DFT results

Q: What does HSE06 give for AlPb₂TaO₆ [Fm3̄m]?
A: The computed energy gap is 3.77 eV.

Measurements on InSe (phase not stated) find a band gap of 1.25 eV.
Task: estimate the QSGW result for InSe [I4/mmm].
Answer: computed energy gap 0.29 eV

Task: estimate the r2SCAN result for Cr₅Al₄Si [P4/mmm].
Answer: computed energy gap 0.00 eV

Task: estimate the HSE06 result for Fr₂HBr [R3̄m].
Answer: computed energy gap 3.65 eV

Task: estimate the PBEsol result for Nb₄AuSiC₂ [P6̄m2].
Answer: computed energy gap 0.00 eV

Task: estimate the HSE06 result for ScInSb2Se6 [R3m].
Answer: computed energy gap 0.64 eV

Task: estimate the HSE06 result for C₂₄H₃₄CoN₂O₁₀ [P1̄].
Answer: computed energy gap 4.22 eV

Q: What does HISS give for Mo2GeSn [R-3m]?
A: The computed energy gap is 0.00 eV.

In experiments on Cs2AgBiBr6 (Fm-3m), the band gap is 2.1 eV (double perovskite, indirect, approximate).
Task: estimate the revTPSS result for cubic Cs₂AgBiBr₆.
Answer: computed energy gap 1.42 eV

Q: What does HSE06 give for KFe3F9 [Amm2]?
A: The computed energy gap is 1.17 eV.

Q: What does HSE06 give for Rb₂K₂ZnP₂ [R3̄m] (+2.4% [11̄00] uniaxial strain)?
A: The computed energy gap is 1.43 eV.

Experiment gives NbP (non-centrosymmetric tetragonal, I41md) a band gap of 0 eV (metallic, no gap).
Q: What does HSEsol give for NbP [Cmcm]?
A: The computed energy gap is 0.00 eV.

Q: What does HSE06 give for AlGaTe₃ [Pmm2]?
A: The computed energy gap is 1.03 eV.

Q: What does HSE06 give for MgHg₂SSe₂ [Cmc2₁]?
A: The computed energy gap is 1.29 eV.

Q: What does optB88-vdW give for ZrTiPbN₂ [Cmcm] (fixed ZrTiPbO₂ cell)?
A: The computed energy gap is 0.00 eV.

Q: What does HSE06 give for AlAsO₄ [I4₁md]?
A: The computed energy gap is 2.90 eV.

Q: What does HSE06 give for LiGd4AuO8 [Cmmm]?
A: The computed energy gap is 3.63 eV.

Task: estimate the HSE06 result for Fr2RbScF6 [Fm-3m].
Answer: computed energy gap 8.37 eV

Task: estimate the r2SCAN+rVV10 result for GeAs₄Se₈ [F4̄3m].
Answer: computed energy gap 0.55 eV

Task: estimate the rSCAN result for BeAg₂GeO₄ [I4̄].
Answer: computed energy gap 1.03 eV

Measurements on FeSi2 (Cmce) find a band gap of 0.81 eV (beta (orthorhombic), single crystal, 4 K, optical transmission).
Task: estimate the HSE06 result for FeSi₂ [Cmce].
Answer: computed energy gap 1.60 eV

In the lab, PbHfO3 (perovskite, Pbam) shows a band gap of 3.4 eV (optical measurement).
Q: What does r2SCAN give for PbHfO₃ [R3m]?
A: The computed energy gap is 3.49 eV.

Q: What does HSE12s give for FeCo4Al3 [P4/mmm]?
A: The computed energy gap is 0.00 eV.

Task: estimate the r2SCAN+U result for CoPO₄ [I4̄].
Answer: computed energy gap 1.60 eV